At the DFT-r2SCAN level, LaZnAl3 (space group I-4m2) shows a Fermi-level DOS projected onto La 5d orbitals (per eV per La atom) of 0.32, a Fermi-level DOS projected onto La 4f orbitals (per eV per La atom) of 0.10, a Fermi-level DOS projected onto Zn 3d orbitals (per eV per Zn atom) of 0.008 and a Fermi-level DOS projected onto Al 3p orbitals (per eV per Al atom) of 0.15.
According to DFT-r2SCAN, Li2Nb2SeS3 (space group P3m1) (at T = 600 K) has a κ-weighted median phonon group velocity for transport along the least conductive direction of 2.5 km s⁻¹ and a median lifetime of heat-carrying phonons along the direction of lowest thermal conductivity of 7.2 ps.
According to r²SCAN+rVV10+SOC, 2H-MoTe2 (space group P63/mmc) has a ΔHf of -0.3 eV/atom. In the lab, MoTe2 (P21/m) shows a formation enthalpy of -84 kJ/mol (powder, 298.15 K, quoted from O'Hare and Hope).
At the DFT-r2SCAN level, La2Pt6SnSi (space group Pmmn) shows a ρλ along the worst axis of 21.8 ×10⁻¹⁶ Ω m².
At the r²SCAN+U level, BiNi2FeO6 (space group R3) (at T = 300 K) shows a median mean free path of heat-carrying phonons of 100 nm, a median velocity of the phonons responsible for heat conduction of 3.1 km s⁻¹ and a median relaxation time of heat-carrying phonons of 26 ps.
At the DFT-r2SCAN level, La2Pd6As (space group C2/m) shows an absolute value of the nuclear quadrupole coupling constant of arsenic of 19.4 MHz and a highest-frequency As NQR line of 9.80 MHz.
According to HISS, γ-CuTi-type TiAg (ε_[110] = +1.6%, uniaxial) (remark: without LO-TO splitting) has a highest optical phonon frequency at Γ of 326 cm⁻¹.
According to DFT-r2SCAN, Ba6Nb2O11 (space group P1) has a Nb–O nearest-neighbor distance of 1.89 Å and a Ba–O nearest-neighbor distance of 2.56 Å.
According to DFT-r2SCAN, SrI2·H2O (space group Pnma) has a ΔHf of -1.5 eV/atom. In experiments on it, the formation enthalpy is -212.2 kcal/mol for SrI2(H2O)1 (single crystal, 298 K).
At the r²SCAN+rVV10 level, La2C (space group Cmce) shows a mean atoms-in-molecules (AIM) basin volume for La of 32.4 Å^3 and a mean atoms-in-molecules (AIM) basin volume for C of 17.8 Å^3.
According to r²SCAN+rVV10, Cu2HgI3Cl (space group Cm) has a mean atoms-in-molecules (AIM) basin volume for Cu of 16.1 Å^3, a mean atoms-in-molecules (AIM) basin volume for Hg of 27.4 Å^3, a mean atoms-in-molecules (AIM) basin volume for I of 40.7 Å^3 and a mean atoms-in-molecules (AIM) basin volume for Cl of 30.3 Å^3.
According to DFT-r2SCAN, TaNb2Ru5B2 (space group P4/mbm) has a 400–700 nm absorption cross section per volume of a sphere in water in the small-particle limit of 5.8 μm²/μm³ and a 700–1350 nm absorption cross section per volume of a sphere in water in the small-particle limit of 1.8 μm²/μm³.
According to r²SCAN with HSE06 band edges, a Ti vacancy in SrTiSiO5 (space group C2/c) (at the allowed chemical potentials that minimize its formation energy) (remark: further charges may be stable) has a formation energy at the VBM for charge state +2 of 2.68 eV, a formation energy at the VBM for charge state +1 of 4.13 eV, a formation energy at the VBM for charge state 0 of 6.30 eV, a formation energy at the VBM for charge state -1 of 8.39 eV and a formation energy at the VBM for charge state -2 of 10.77 eV.
According to DFT-r2SCAN, Ba (space group Cmcm) has a cohesive energy of 2.01 eV/atom and a density ρ of 3.45 g/cm3. As measured, Ba (Im-3m) has a cohesive energy of 1.82 eV per atom (heat of sublimation). As measured, Ba (cubic, Im-3m) has a density of 3.62 g/cm³.
According to DFT-HSE06, K2AgAuO4 (space group Amm2) has a computed band gap of 2.3 eV.
According to DFT-r2SCAN, Zr3Zn5 (space group Cmcm) has a lightness (L*) of 75, an a* coordinate in CIELAB color space of 4, a CIE 1976 b* coordinate of 1 and a C* of 4.